According to r2SCANh, SrPbF6 [R-3] has a calculated VBM–CBM gap of 5.57 eV.
At the r2SCAN+U level, Ba2NiPtO6 [P-3m1] shows a Ba 5p orbital occupancy per atom of 5.9, a Ba 5p-band center vs. VBM (occupied states) of -11.29 eV, a Ni 3d orbital occupancy per atom of 8.0, a Ni 3d-band center vs. VBM (occupied states) of -3.99 eV, a Pt 5d orbital occupancy per atom of 7.6 and a Pt 5d-band center vs. VBM (occupied states) of -3.64 eV.
At the DFT (PBEsol) level, Rb2AuCuTe2 [C2/m] shows a volume per atom of 38.0 Å^3/atom.
At the DFT (PBEsol) level, Pd2AgZn [Fm-3m] (pressure: 16 GPa) shows a volume per atom of 13.6 Å^3/atom.
At the r2SCAN+rVV10 level, the hexagonal Re (0001)/rhombohedral ZnGeO3 (0001) interface (remark: this method failed a lab check: work of separation) shows a separation work of 2.18 J/m^2.
At the r2SCAN with HSE06 band edges level, Na on K's site in K2MgH4 [I4/mmm] (in equilibrium with the phases into which the crystal would decompose) shows a defect formation enthalpy with the Fermi energy at midgap of 0.35 eV.
According to DFT (r2SCAN), La5Ir2 [C2/c] has a net μ_spin (SOC) of 0.37 μB per formula unit.
At the DFT (r2SCAN) level, YSc2N3 [P-3m1] (300 K) shows a lattice thermal conductivity (κ_l) along [100] of 16 W/(m K), a phonon thermal conductivity along b of 16 W/(m K) and a c-axis lattice thermal conductivity of 15 W/(m K).
At the DFT (r2SCAN) level, CePd3Ga8 [R-3m] shows a volume per atom of 16.9 Å^3/atom. Experimentally, it has a volume of 17.00 Å³/atom (293 K, diffraction).
At the SCAN level, V2InC [P63/mmc] shows a near-Fermi-level density of states (DOS, window half-width ≈ 0.4 eV) of 0.662 states/eV per atom.
At the hybrid DFT (HSE06) level, the (100) facet of MgNiO3 [Pnma] (7.7 Å thick film) shows a calculated direct gap E_g,dir of 1.143 eV.
According to DFT (PBEsol), SrRu2Pb2 [I4/mmm] has a near-Fermi-level density of states (DOS, window half-width ≈ 0.2 eV) of 0.722 states/eV per atom.
According to r2SCAN+rVV10, Bi2SbTe4 [R-3m] has a heat of formation of -0.14 eV atom⁻¹.
At the DFT (r2SCAN) level, GdPdGe [Pmmn] shows an orbital-resolved DOS at E_F for Gd 5d (eV⁻¹ per Gd atom) of 0.33, an orbital-resolved DOS at E_F for Gd 4f (eV⁻¹ per Gd atom) of 0.033, an orbital-resolved DOS at E_F for Pd 4d (eV⁻¹ per Pd atom) of 0.17, an orbital-resolved DOS at E_F for Ge 4s (eV⁻¹ per Ge atom) of 0.013 and an orbital-resolved DOS at E_F for Ge 4p (eV⁻¹ per Ge atom) of 0.33.
At the hybrid DFT (HSE06) level, N on O's site in YVO4 [I41/amd] shows an E_ZPL (electron capture, initial charge 0) of 2.33 eV, a structural relaxation energy after a defect of charge 0 captures an electron of 1.06 eV, an average phonon energy ⟨ħω⟩ for electron trapping at a defect of charge 0 of 80 meV, a lower-bound estimate of the Huang–Rhys parameter S for electron trapping in charge state 0 of 13.2, a classical activation energy for non-radiative electron capture by a centre of charge 0 of 0.38 eV and a PL peak position for radiative electron capture by the 0 charge state of 1.26 eV.
At the r2SCAN with HSE06 band edges level, the Cl_O defect in Lu4Hf3O12 [P-1] (crystallographic site 2i, (x, y, z) = (0.41, 0.58, 0.18)) (remark: further charges may be stable) shows a ZPL (h⁺ capture at q = 0) of 5.08 eV, a Franck–Condon shift for hole capture at charge 0 of 1.25 eV, a mean phonon energy ħω for hole capture at q = 0 of 51 meV, a lower bound on the electron–phonon coupling strength (Huang–Rhys S) for hole capture at defect charge 0 of 24.7, a classical NMP hole-capture barrier (initial charge state 0) of 2.93 eV and an emission peak energy for radiative hole capture in charge state 0 of 3.83 eV.
At the hybrid DFT (HSE06) level, the (Al_Zr–Ti_Hf) defect complex in ordered Hf0.5Zr0.5O2 [Pc] (ordered alloy) (remark: the host may rearrange around Al_Zr–Ti_Hf(+1)) shows a total magnetic moment in charge state +1 of 2 Bohr magnetons.
According to DFT (r2SCAN), the (01-18) surface of Ca3MgTe4 [R-3m] has an E_surf of 0.32 J/m^2.
According to DFT (r2SCAN), Mg8RhPd2 [Immm] has a bulk modulus B of 70 GPa.
At the hybrid DFT (HSE06) level, zinc blende BeTe (-0.8% (111) biaxial strain) shows a unit-cell edge length a of 5.606 Å, a theoretical density of 5.152 g/cm³, a mean distance to the closest neighbouring atom of 2.424 Å, a shortest Be nearest-neighbour distance of 2.424 Å, a first-shell Be bond distance (max.) of 2.437 Å and a perpendicular strain ε_⊥ along the (111) normal of 0.310 %. As measured, unstrained BeTe (zincblende, F-43m) has a = 5.59 Å and a density of 5.09 g/cm³ (calculated density).
At the HSE06 with spin–orbit coupling level, the SiGe (Ge fraction 0.34375)/SiGe (Ge fraction 0.6875) heterojunction grown on Si(001) shows a barrier height for electrons going from Si0.65625Ge0.34375 to Si0.3125Ge0.6875 of 0.131 eV, a barrier height for holes going from Si0.65625Ge0.34375 to Si0.3125Ge0.6875 of -0.356 eV, a calculated band gap E_g of Si0.65625Ge0.34375 of 0.875 eV and a calculated band gap E_g of Si0.3125Ge0.6875 of 0.651 eV.
At the r2SCAN+rVV10 with HSE06 band edges level, the Mg_Sn defect in MgBeSn2As4 [I-4] (2d position, fractional coordinates 0, 0.5, 0.75, optimal growth conditions for forming this defect) (remark: further charges may be stable) shows a formation energy in the -1 charge state with the Fermi level at the valence band maximum of 2.09 eV and a formation energy in the -2 charge state with the Fermi level at the valence band maximum of 2.28 eV.
At the r2SCAN with spin–orbit coupling level, CsSr2PaS5 [Immm] shows a hole-band spin splitting of 0.00 meV, a VB spin-splitting coefficient α of 0.00 eV Å, a spin splitting of the conduction band of 0.00 meV and a conduction-band spin-splitting constant α of 0.00 eV Å.
According to PBEsol+U, the (100) surface of U3O8 [Cmmm] (3.5 Å film) has a surface EA of 4.63 eV.